We ran HSE06+D3 on NaAgCl2 (space group P4/mmm) and found that its net moment is 0.00 μB per atom. We ran DFT (LDA) on Al4SbAs3 (space group P-43m) and found that its birefringence (extraordinary less ordinary index) is 0.000. We ran DFT-PBE on LiLaTiO4 (space group P4/nmm) and found that its volume is 12.5 Å³ per atom. Measurements on it find a volume of 12.28 Å³/atom (diffraction). When Bi$_2$PtTeSe$_4$ (space group P3m1) is calculated with r²SCAN+D4, the volume is 27.1 Å³ per atom. When chalcopyrite CuGaSe$_2$ is calculated with a calculation of effective masses (r²SCAN on HSE06's structure, without spin-orbit coupling), the hole mass in the lightest direction is 0.48 mₑ, the hole mass in the heaviest direction is 0.80 mₑ, the holes' distance to the next band at their edge is 0.12 eV, the electrons' least distance to the next band, among the states near their edge is 1.55 eV, the holes' least distance to the next band, among the states near their edge is 0.04 eV and the distance from the electrons' edge to the other spin's is 0.00 eV. Experimentally, it has a hole mass of 1.2 m_e. We ran DFT (r2SCAN) on Na$_5$Bi$_2$H (space group Cm) and found that its calculated least direct gap is 0.45 eV. We ran DFT (r2SCAN) on NbO$_2$I (space group Pnma) and found that its electronic permittivity is 6.14. We ran DFT-PBEsol on In$_3$STe$_2$ (space group P-3m1) (remark: without LO-TO splitting) and found that its top optical phonon is 145 cm⁻¹. When AgZn$_2$AlTe$_4$ (space group Pmn2$_1$) (temperature: 300, mass of: Al, mass: 114.8) is calculated with Boltzmann equation in PET-MAD, on a structure that the potential relaxed and DFT didn't, with Al's mass set to 114.8, the mean lattice thermal conductivity at 300 K by the Boltzmann equation in a learned potential, with one element's mass changed is 5.32 W/(m K), the lattice thermal conductivity in its best direction at 300 K by the Boltzmann equation in a learned potential, with one element's mass changed is 5.68 W/(m K), the lattice thermal conductivity in its worst direction at 300 K by the Boltzmann equation in a learned potential, with one element's mass changed is 5.01 W/(m K), the ratio of the best direction's lattice thermal conductivity to the worst's at 300 K by the Boltzmann equation in a learned potential, with one element's mass changed is 1.14, the mean lattice thermal conductivity with one isotope of each element at 300 K by the Boltzmann equation in a learned potential, with one element's mass changed is 5.38 W/(m K) and the mean width of the phonons, as a share of their frequency, at 300 K by the Boltzmann equation in a learned potential, with one element's mass changed is 1.3 %. We ran DFT (LDA) on Ti$_2$AlC MAX phase (space group P6$_3$/mmc) (-1% biaxial strain parallel to (0001)) and found that its volume is 13.1 Å³ per atom. When NaSrPt$_2$H$_6$ (space group P4/mmm) is calculated with PBEsol with the coupling to phonons, the Sommerfeld coefficient γ is 4.25 mJ/(mol K²). When InS (space group Pnnm) is calculated with r²SCAN, averaged at 300 K, the mean hole mass is 0.62 mₑ. We ran r²SCAN+rVV10 on CsRhSnO$_4$ (space group Pmmn) and found that its shear modulus is 32.6 GPa and its Young's modulus is 86.1 GPa. When SrThAs$_2$ (space group R-3m) is calculated with hybrid DFT (HSE06), the calculated band gap is 0.74 eV. We ran hybrid DFT (HSE06) on Ti$_2$RhIrBi$_2$ (space group I-42d) and found that its calculated least direct gap is 1.45 eV. We ran anisotropic Eliashberg theory in PBEsol on SrBeGe (space group P63/mmc) and found that its superconducting temperature by anisotropic Eliashberg theory is 0.1 K. We ran DFT (r2SCAN) on SnHfO4 (space group Cmmm) and found that its calculated smallest direct gap is 3.029 eV. When ZrVF$_6$ (space group P4/mmm) is calculated with r²SCAN+U, the density is 3.11 g/cm³. When YPtP (space group F-43m) is calculated with PBE0, the calculated band gap is 0.86 eV. We ran bond-order (force field) on ZB GaAs (uniaxial strain ∥ [110]: +2.4%) (remark: without LO-TO splitting) and found that its top optical phonon is 302 cm⁻¹. Experimentally, unstrained GaAs (F-43m) has a highest zone-centre phonon of 269.1 cm⁻¹ (polycrystal, 295 K, micro-Raman). When YAgSe$_2$ (space group P2$_1$2$_1$2$_1$) is calculated with r²SCAN+rVV10, the net moment is 0.00 μB per atom. When MgMn$_2$NiP$_2$ (space group P-4m2) is calculated with DFT (r2SCAN), the density is 4.62 g/cm³, the energy above competing phases is 193 meV/atom, the cohesive energy is 3.73 eV/atom and the states at Fermi level is 0.18 per eV per atom. We ran DFT-PBE on Ti Σ7(21-30) with two Ca and found that its boundary energy is -0.437 J/m², its segregation energy is -1.21 eV per solute and its segregation energy of the least bound solute is -1.15 eV. When Zn$_2$Ni$_3$F$_{15}$ (space group P1) is calculated with r²SCAN+U (remark: the magnetic order is undecided), the largest atomic moment is 0.94 μB, the magnetisation is 0.05 T and the lead of parallel spins over the best other order is 0.0 meV per magnetic atom. We ran DFT (r2SCAN) on Au$_3$Sn (space group Pmmn) and found that its bulk modulus is 94 GPa. We ran DFT (r2SCAN) on Pb$_2$ZnF$_6$ (space group Fm-3m) and found that its energy of formation is -2.43 eV per atom. When K$_2$PaF$_7$ (space group C2/c) is calculated with DFT (r2SCAN), the net moment is 0.00 μB per atom. When BeZnS$_2$ (space group P-4m2) is calculated with DFT-PBEsol, the lowest optical phonon at the zone centre (negative if imaginary) is 142.4 cm⁻¹, the mean electronic relative permittivity is 5.737, the mean lattice thermal conductivity at 300 K is 29.91 W/(m K), the lattice thermal conductivity across the c axis at 300 K is 33.30 W/(m K), the lattice thermal conductivity along the c axis at 300 K is 23.13 W/(m K) and the mean lattice thermal conductivity at 300 K with a single isotope of each element is 33.27 W/(m K). We ran r²SCAN+rVV10 on UB2O6 (space group C2) and found that its volume is 12.5 Å³ per atom. When UB2O6 (C2) is measured, the volume is 12.88 Å³/atom (296 K, diffraction). We ran DFT (r2SCAN) on Ti$_2$O$_2$F (space group C2/c) and found that its largest atomic moment is 0.75 μB, its magnetisation is 0.00 T, its size of the spin polarisation at Fermi level is 0.0 % and its lead of parallel spins over the best other order is -43.1 meV per magnetic atom. When Tl$_2$Pt$_3$S$_4$ (space group Fmmm) is calculated with hybrid DFT (HSE06), the calculated band gap is 1.28 eV. When a neutral H interstitial in Au (space group Fm-3m) (27-atom cell) is calculated with DFT (LDA) (remark: doubtful), the density of states within about 0.4 eV of the Fermi level is 0.278 states/eV per atom.